No
Ionization energy: 639 kJ/mol

Titanium (Ti)
Ionization energy: 659 kJ/mol

Carbon (C)
Ionization energy: 1086 kJ/mol

Germanium (Ge)
Ionization energy: 762 kJ/mol